{"formula": "UO2 (fluorite, Fm-3m, Z = 4)", "source": "measured", "unit cell volume [Å³]": 164}
{"formula": "Ca2Co2O5 (Pbcm, 72 atoms per cell, 100 K, diffraction)", "source": "measured", "unit cell volume [Å³]": 860}
{"formula": "C2H3O2 (P21/c, 28 atoms per cell, 180 K, diffraction)", "source": "measured", "unit cell volume [Å³]": 243}
{"formula": "LuMn6Ge6 (P6/mmm, Z = 1, 300 K, neutron powder diffraction)", "source": "measured", "unit cell volume [Å³]": 192}
{"formula": "HfSiSe (P4/nmm, 6 atoms per cell)", "source": "measured", "unit cell volume [Å³]": 110}
{"formula": "Ni3S2 (R32, hexagonal axes, 15 atoms per cell)", "source": "measured", "unit cell volume [Å³]": 204}
{"formula": "Ce3InN (cubic, Pm-3m, 5 atoms per cell)", "source": "measured", "unit cell volume [Å³]": 129}
{"formula": "Zn11Co2 (I-43m, Z = 4, single crystal, 293 K, single-crystal X-ray diffraction)", "source": "measured", "unit cell volume [Å³]": 721}
{"formula": "LuBi (Fm-3m, 8 atoms per cell, polycrystal, X-ray diffraction)", "source": "measured", "unit cell volume [Å³]": 232}
{"formula": "NiSe2 (pyrite, Pa-3, 12 atoms per cell)", "source": "measured", "unit cell volume [Å³]": 211}
{"formula": "La4RuMg (F-43m, Z = 16, powder X-ray diffraction)", "source": "measured", "unit cell volume [Å³]": 2950}
{"formula": "LaAu3F12 (R-3c, hexagonal axes, Z = 6, diffraction)", "source": "measured", "unit cell volume [Å³]": 1580}
{"formula": "Y4CdPd (F-43m, 96 atoms per cell, Guinier powder X-ray diffraction)", "source": "measured", "unit cell volume [Å³]": 2590}
{"formula": "MgCu3H6Cl2O6 (P-3m1, 18 atoms per cell, 293 K, diffraction)", "source": "measured", "unit cell volume [Å³]": 196}
{"formula": "GaMo4Se8 (R3m, hexagonal axes, 39 atoms per cell, 30 K, diffraction)", "source": "measured", "unit cell volume [Å³]": 787}
{"formula": "CoTeMoO6 (P21212, 18 atoms per cell, 298 K, diffraction)", "source": "measured", "unit cell volume [Å³]": 235}
{"formula": "CaMn2Bi2 (hexagonal Ce2SO2-type, P-3m1, Z = 1, single crystal, x-ray diffraction)", "source": "measured", "unit cell volume [Å³]": 142}
{"formula": "PrFe4Sb12 (filled skutterudite, Im-3, 34 atoms per cell)", "source": "measured", "unit cell volume [Å³]": 763}
{"formula": "EuSi2Ag2 (I4/mmm, Z = 2, diffraction)", "source": "measured", "unit cell volume [Å³]": 195}
{"formula": "V2P2O9 (Pca21, 104 atoms per cell, diffraction)", "source": "measured", "unit cell volume [Å³]": 1230}
{"formula": "ZrB12 (cubic, Fm-3m, 52 atoms per cell)", "source": "measured", "unit cell volume [Å³]": 406}
{"formula": "Fe4CoSiB2 (alloy, I4/mcm, 32 atoms per cell, powder XRD)", "source": "measured", "unit cell volume [Å³]": 314}
{"formula": "K3CeP2O8 (P21/m, Z = 2, diffraction)", "source": "measured", "unit cell volume [Å³]": 408}
{"formula": "Sc7CBr12 (R3, hexagonal axes, Z = 3)", "source": "measured", "unit cell volume [Å³]": 1480}
{"formula": "Cu2Se (berzelianite, C1, Fm-3m, Z = 4)", "source": "measured", "unit cell volume [Å³]": 191}
{"formula": "Ba9Cu7Cl2O15 (P6/mmm, 33 atoms per cell, diffraction)", "source": "measured", "unit cell volume [Å³]": 642}
{"formula": "Nd (h.c.p. (c = 11.799 A), below 862 C, P63/mmc, 4 atoms per cell, 298 K)", "source": "measured", "unit cell volume [Å³]": 137}
{"formula": "ScFeGe (P-62m, Z = 3, 2 K, neutron powder diffraction)", "source": "measured", "unit cell volume [Å³]": 143}
{"formula": "NpO2 (CaF2 type (C1), Fm-3m, Z = 4)", "source": "measured", "unit cell volume [Å³]": 159}
{"formula": "AlP (F-43m, Z = 4)", "source": "measured", "unit cell volume [Å³]": 163}
{"formula": "Rb3Sc2Br9 (Cs3Cr2Cl9 type, P63/mmc, 28 atoms per cell, Guinier powder diffraction)", "source": "measured", "unit cell volume [Å³]": 950}
{"formula": "LaS2 (tetragonal (pseudocubic), P4/nmm, Z = 2)", "source": "measured", "unit cell volume [Å³]": 137}